Calculated properties

Crystal, Symmetry, Case, experiment, Method, Remark, Result
trigonal PbCdSnTe3, P3m1, -, -, vdW-DF3-opt2, -, ΔH_f -0.32 eV atom⁻¹
orthorhombic AlPSe4, I222, -, -, r²SCAN+rVV10, -, EFG V_zz (Al) -0.67 ×10²¹ V/m²; electric field gradient asymmetry η at the aluminum nucleus 0.40; Al NQCC (absolute value) 2.38 MHz; highest ν_NQR(Al) 0.693 MHz; EFG V_zz (P) 0.58 ×10²¹ V/m²; electric field gradient asymmetry η at the phosphorus nucleus 0.14
amorphous C80B15Si5 at 2.049 g/cm³, -, -, -, r²SCAN+rVV10, a learned potential made the glass, minimum thermal conductivity at room temperature (Cahill-Pohl model) 1.7 W/m-K; Cahill–Pohl κ_min in the high-temperature limit 2.8 W/m-K; v_L 11.1 km/s; shear sound velocity 6.37 km/s
cubic Ba2MgMoO6, Fm-3m, Nb_Mo defect, -, r²SCAN with HSE06 band edges, -, "spectral width of the emission at room temperature (e⁻ capture, initial q = 0) 0.59 eV"
hexagonal LaPdAs, P63/mmc, -, -, HSE06 + spin-orbit coupling, -, "σ/τ (undoped, 300 K) 27 ×10¹⁸ per Ω m s; σ/τ (undoped, 600 K) 31 ×10¹⁸ per Ω m s; σ/τ (undoped, 900 K) 37 ×10¹⁸ per Ω m s"
monoclinic SrFeO2Cl, C2/m, -, -, PBEsol+DMFT, not the ground state, largest lasting magnetic moment of any d shell in the paramagnetic regime 4.709 Bohr magnetons; largest instantaneous d-shell magnetic moment 4.736 Bohr magnetons
orthorhombic Cu6InP3, Pmm2, -, -, r²SCAN+rVV10, -, mass per unit volume 6.40 g/cm³; energy relative to competing phases 70 meV/atom; energy of cohesion 3.88 eV atom⁻¹; DOS(E_F) 0.37 per eV per atom
triclinic C8H5CuN7O2, P-1, -, -, r²SCAN+rVV10, -, elastic constant C11 38.9 GPa; elastic constant C12 11.4 GPa; elastic constant C13 15.9 GPa; elastic constant C22 16.3 GPa; elastic constant C23 21.6 GPa; elastic constant C33 93.1 GPa
InSbO4, P21/c, holes, -, r²SCAN + spin-orbit coupling, -, highest power factor normalised by the relaxation time at room temperature 5.8 ×10¹⁰ W/(m K² s); highest power factor normalised by the relaxation time at 600 K 17 ×10¹⁰ W/(m K² s); highest power factor normalised by the relaxation time at 900 K 27 ×10¹⁰ W/(m K² s)
hexagonal SrLa5In3, P-62m, -, -, DFT (r2SCAN), -, d(log moment)/d(log volume) 0.68; bulk modulus 39.1 GPa
rhombohedral Mn2ZnC, R-3m, -, -, DFT (r2SCAN), -, volume per atom 11.3 A^3/atom
Sr2AlNbO6, Fm-3m, +1.2% uniaxial strain along [111], -, HSE06+BSE, -, binding energy of the first direct exciton 0.730 eV; n_BSE(589 nm) 2.187
orthorhombic LuSeO3Cl (010) surface, Pnma, 10.2 Å film, -, r²SCAN+D4, -, surface electron affinity χ 2.92 eV
monoclinic La4Ni2In5, P2/m, -, -, DFT (r2SCAN), -, "plasma frequency 3.32 eV; root-mean-square Fermi velocity 3.93 ×10⁵ m/s; electrical resistivity times electron MFP 18.9 ×10⁻¹⁶ Ω m²; ω_p,min 2.68 eV; largest principal plasma frequency 4.12 eV; electrical resistivity times electron mean free path (ρ·λ) for transport along the best axis 13.8 ×10⁻¹⁶ Ω m²"
4H-AlN, P63mc, "N_Al defect, site 2a at 0 0 0", -, r²SCAN with HSE06 band edges, further charges may be stable, charge-state transition level (+2/+1) referenced to the VBM 1.38 eV; charge-state transition level (+2/+1) under the CBM 3.93 eV; charge-state transition level (+1/0) referenced to the VBM 2.34 eV; charge-state transition level (+1/0) under the CBM 2.96 eV; charge-state transition level (0/-1) referenced to the VBM 2.84 eV; charge-state transition level (0/-1) under the CBM 2.47 eV
Fm-3m HfO2 (111)/P63/mmc K3Bi (0001) heterojunction, -, -, -, r²SCAN+rVV10 with HSE06 band edges, -, valence band offset (HfO2 relative to K3Bi) -5.10 eV; conduction band offset (HfO2 relative to K3Bi) 0.163 eV
orthorhombic CuAlZrS4, Imma, -, -, r²SCAN + spin-orbit coupling, "The undoped crystal's own electrons and holes change the coefficient by 10 μV/K or more up to 10¹⁸ per cm³ at 300 K, up to 10¹⁹ at 600 K and up to 10²⁰ at 900 K, and the second set's often at heavier doping and lower temperature too. Those values, of which some even have their sign reversed, hang on the gap, and on giving electrons and holes the same relaxation time. r2SCAN usually makes a gap too narrow. HSE06 gives these bands a gap of 0.86 eV", intrinsic a-axis thermopower at room temperature -245 uV/K; intrinsic a-axis thermopower at 600 K -119 uV/K; intrinsic a-axis thermopower at 900 K -95 uV/K; intrinsic Seebeck coefficient along the b axis at room temperature -102 uV/K; intrinsic Seebeck coefficient along the b axis at 600 K -27 uV/K; intrinsic Seebeck coefficient along the b axis at 900 K -31 uV/K
orthorhombic YScMg, Cmcm, -, -, DFT (r2SCAN), -, modulus of rigidity (G) 21.4 GPa; modulus of elasticity 55.7 GPa; Poisson coefficient 0.30; mass per unit volume 3.27 g/cm³; bulk modulus 47.0 GPa; universal elastic anisotropy index 5.2
LuMoO4Br, P-1, -1.6% uniaxial strain along [001], -, DD-RSH-CAM+SOC, -, calculated minimum direct energy gap 4.381 eV
Na2LiGaAs2, Cmce, at 300 K, -, DFT (r2SCAN), -, lattice thermal conductivity along the a axis 2.9 W/m-K; phonon thermal conductivity along b 1.5 W/m-K; lattice thermal conductivity along the c axis 2.9 W/m-K
rhombohedral Sc2HfN2, R-3m, -, -, DFT (r2SCAN), -, incompressibility 143 GPa
Rb3MgCl5, I4/mcm, -, -, r²SCAN+rVV10, -, energy above the convex hull 21 meV/atom; energy of cohesion 3.49 eV atom⁻¹; mass per unit volume 2.83 g/cm³
monoclinic Ba2Cu2HfS5, C2/m, -, -, DFT (r2SCAN), -, barium phonon band centre 86 cm^-1; copper phonon band centre 120 cm^-1; hafnium phonon band centre 97 cm^-1; sulfur phonon band centre 238 cm^-1
orthorhombic Zr3PdPt2Zn3In3, Imm2, at 20 GPa, -, DFT (PBEsol), -, lowest optical phonon frequency at Γ (imaginary shown as negative) 39.10 cm^-1
orthorhombic LaSn2Sb2, Cmcm, Mössbauer hyperfine parameters of 119Sn, -, r²SCAN+rVV10, -, mean isomer shift δ with respect to CaSnO3 or SnO2 2.83 mm/s
NbRu3, I4/mmm, -, -, DFT (r2SCAN), -, width of the photon-energy range with hyperbolic dispersion 0.00 eV; average interband ε₂ between 800 and 2500 nm 71
MnInF4, P-1, -, -, r²SCAN+U, -, EFG V_zz (In) -16.6 ×10²¹ V/m²; electric field gradient asymmetry η at the indium nucleus 0.34; In NQCC (absolute value) 309 MHz; highest ν_NQR(In) 51.0 MHz
tetragonal LaAu2Ge2, I4/mmm, -, -, rVV10, -, volume per atom 22.1 A^3/atom
benzene I (C6H6), -, -, band gap = 8.0 eV (upper end of the quoted range of measured gaps), HSE06+D3(BJ), -, calculated band gap E_g 5.47 eV
MoPt2, I4/mmm, -, -, SevenNet-l3i5 (machine-learned potential), doubtful: it relaxed to a cell whose proportions differ from the given one's by over 8%, incompressibility 242 GPa
rhombohedral Tl2AgI3, R-3, -, -, r²SCAN+rVV10, -, m*_DOS (electrons) 0.52 m_e; CB effective density of states at room temperature 9.5e+18 cm⁻³; energy separation between the two lowest conduction bands 0.47 eV; effective hole mass 1.3 m_e; density-of-states mass m_d* for holes 4.0 m_e; effective density of states in the valence band at room temperature 2e+20 cm⁻³
orthorhombic V6PtAl5, Immm, -, -, DFT (r2SCAN), -, density of states at the Fermi energy including spin-orbit interaction 0.35 per eV per atom; cohesive energy with SOC 4.71 eV atom⁻¹